Experimental results

As measured, TbVO4 (zircon, I41/amd, Z = 4, powder x-ray diffraction) is found to have a volume of the conventional unit cell of 324.4 Å³.

Bi3Te4Cl5O10 (C2/m, 44 atoms per cell, 298 K, diffraction) was studied experimentally, and its volume of the conventional unit cell equals 829.5 Å³.

As measured, Ca2GeO4 (Pnma, Z = 4, 295 K, diffraction) is found to have a volume of the conventional unit cell of 405 Å³.

Yb4Ge6Rh7 (Im-3m, 34 atoms per cell, diffraction) was studied experimentally, and its volume of the conventional unit cell equals 562.1 Å³.

As measured, Rb (bcc, Im-3m, 2 atoms per cell) is found to have a volume of the conventional unit cell of 178.5 Å³.

As measured, P2Pt (Pa-3, Z = 4, diffraction) is found to have a volume of the conventional unit cell of 184.6 Å³.

Nb3Sn (Cr3Si type, Pm-3n, 8 atoms per cell, 75.1 at.% Nb) was studied experimentally, and its volume of the conventional unit cell equals 147.9 Å³.

As measured, Na2Se (antifluorite (C1), Fm-3m, 12 atoms per cell) is found to have a volume of the conventional unit cell of 314.4 Å³.

As measured, MnH8SO8 (P21/c, Z = 4, 293 K, diffraction) is found to have a volume of the conventional unit cell of 664.3 Å³.

LiNO3 (R-3c, hexagonal axes, 30 atoms per cell, single crystal, single-crystal X-ray diffraction) was studied experimentally, and its volume of the conventional unit cell equals 290.1 Å³.

As measured, CsAuCl3 (I4/mmm, 20 atoms per cell, diffraction) is found to have a volume of the conventional unit cell of 609.8 Å³.

Rb4PbO3 (Pbca, Z = 8, diffraction) was studied experimentally, and its volume of the conventional unit cell equals 1590 Å³.

TiO2 (P21/c, 12 atoms per cell, diffraction) was studied experimentally, and its volume of the conventional unit cell equals 104.2 Å³.

As measured, FeAs2 (Pnnm, 6 atoms per cell, diffraction) is found to have a volume of the conventional unit cell of 91.46 Å³.

CoPH6C2NO4 (P-1, 60 atoms per cell, 293 K, diffraction) was studied experimentally, and its volume of the conventional unit cell equals 543.9 Å³.

UIrGe (Pnma, 12 atoms per cell, polycrystal, X-ray diffraction) was studied experimentally, and its volume of the conventional unit cell equals 223.8 Å³.

As measured, Fe3P (Fe3P type, I-4, Z = 8) is found to have a volume of the conventional unit cell of 367.4 Å³.

As measured, Al4C3 (D71, R-3m, hexagonal axes, 21 atoms per cell) is found to have a volume of the conventional unit cell of 241.3 Å³.

KNaS (Pnma, 12 atoms per cell, cell quoted from ICSD 62658) was studied experimentally, and its volume of the conventional unit cell equals 294.1 Å³.

TbNiIn (Fe2P type, P-62m, Z = 3) was studied experimentally, and its volume of the conventional unit cell equals 182.6 Å³.

As measured, CeMnSi (P4/nmm, 6 atoms per cell, powder X-ray diffraction) is found to have a volume of the conventional unit cell of 124.6 Å³.

As measured, H8C2N4O3 (P21/c, 68 atoms per cell, 293 K, diffraction) is found to have a volume of the conventional unit cell of 588.3 Å³.

As measured, PbTiO3 (tetragonal perovskite, P4mm, 5 atoms per cell, single crystal, 298 K, neutron diffraction) is found to have a volume of the conventional unit cell of 63.28 Å³.

C10H14ON10Cl2 (P2/c, Z = 2, 90 K, diffraction) was studied experimentally, and its volume of the conventional unit cell equals 740 Å³.

As measured, C4H2N2S (P21/c, 36 atoms per cell, 163 K, diffraction) is found to have a volume of the conventional unit cell of 435.8 Å³.

CaCN2 (F5_1 type, R-3m, hexagonal axes, 12 atoms per cell) was studied experimentally, and its volume of the conventional unit cell equals 174.5 Å³.

As measured, MnCO3 (R-3c, hexagonal axes, 30 atoms per cell, single crystal, single-crystal X-ray diffraction) is found to have a volume of the conventional unit cell of 309 Å³.

As measured, Nd2Ir2O7 (cubic pyrochlore, Fd-3m, 88 atoms per cell, 4 K, neutron powder diffraction refinement) is found to have a volume of the conventional unit cell of 1112 Å³.

As measured, C9H6N2OS2 (P-1, 40 atoms per cell, 293 K, diffraction) is found to have a volume of the conventional unit cell of 472 Å³.

La (hexagonal, P63/mmc, 4 atoms per cell) was studied experimentally, and its volume of the conventional unit cell equals 149.3 Å³.

As measured, CaP2H8C4O10 (P2/c, 50 atoms per cell, 85 K, diffraction) is found to have a volume of the conventional unit cell of 506.7 Å³.

KCo2As2 (ThCr2Si2-type body-centred tetragonal, I4/mmm, 10 atoms per cell, single crystal, 300 K, single-crystal XRD) was studied experimentally, and its volume of the conventional unit cell equals 197.4 Å³.